DFT results

Formula	Space group	Case	Functional	Cell volume per atom [Å³/atom]	measured
Pd2ZrTe3	P2_1/m	-	r2SCAN+rVV10	26	-
Ti2TaW5	P4_2/mmc	-	PET-MAD-S 1.6 (machine-learned potential)	16	-
Al2GeSe	I-42d	-	r²SCAN	24	-
HgZn4S2Se3	Cm	-	r²SCAN	23	-
GdIr2Si2	I4/mmm	+2% biaxial strain in the (001) plane	PBEsol	17	-
Sn3P2Se6	P-3	-	PBEsol	26	-
CaZnSiP2Te	R3m	-	r²SCAN	23	-
ZnCr2O(PO4)2	Pnma	-	r2SCAN+U	11	-
Zr4Cr4MnFe3	Amm2	-	r²SCAN	16	-
15R-SiC	-	at 15 GPa	PET-OMat-S (machine-learned potential)	10	SiC (P3m1) at ambient pressure: volume 10.34 Å³/atom (diffraction)
ScInW2N6	Pm	-1% biaxial strain in the (100) plane	LDA	14	-
ZrNb2MoGe4	R-3m	-	PBEsol	17	-
NiPt2Se6	R-3	-	r2SCAN+rVV10	20	-
TiIrGa5	P4/mmm	-	HSE06	16	-
Ca4AgSnN2	Amm2	-1.2% uniaxial strain along [001]	PBEsol	21	-
Ti5CrMn6	Immm	at 5 GPa	vdW-DF-C09	12	-
BaSrCa2In2	P-3m1	-	r²SCAN	37	-
TbSF	P4/nmm	-	r²SCAN	16	volume 16.55 Å³/atom (diffraction)
ScRh4Al3	Pmmm	-	r²SCAN	14	-
BaSr2MgAs2O	I4mm	-	r²SCAN	27	-
RhSi3P2	P1	-	r²SCAN	17	-
Cs2PbF6	P-3m1	at 6 GPa	PET-MAD-S 1.6 (machine-learned potential)	17	-
Cu3As	Cmcm	no spin	r2SCAN+rVV10	13	Cu3As (P-3c1): volume 13.48 Å³/atom (diffraction)
Ba2Pt9Al16	Immm	-	r²SCAN	17	-